First-principles data

tetragonal YPd₂BeSi (I4mm) was studied in r2SCAN, where its average volume per atom equals 16.1 A^3/atom.

hexagonal BaSrTi₂O₆ (P6₃/mmc) was studied in r2SCAN, where its heat of formation equals -3.36 eV/atom.

BaZn2P2 (I4/mmm) was studied in PBEsol, where its average volume per atom equals 20.4 A^3/atom. Experiment gives it a volume of 21.37 Å³/atom (diffraction).

Within r2SCAN, LiBF4 (Pna21) is found to have a D_calc of 2.45 g/cm3 and an atomisation energy per atom of 5.06 eV/atom. Experiment gives LiBF4 (P3121) a density of 1.967 g/cm³.

Within PBEsol, beta-BaZrF₆ is found to have an average volume per atom of 14.8 A^3/atom. When it is measured, the volume is 15.02 Å³/atom (293 K, diffraction).

Within r2SCAN, rhombohedral CdPoF₆ (R3̄) is found to have a heat of formation of -2.36 eV/atom.

Within r2SCAN, fcc NbH₂ is found to have an average volume per atom of 7.8 A^3/atom. When it is measured, the volume is 7.92 Å³/atom (diffraction).

tetragonal MnFeCo₄Sn₂ (P4/mmm) was studied in r2SCAN, where its heat of formation equals -0.11 eV/atom.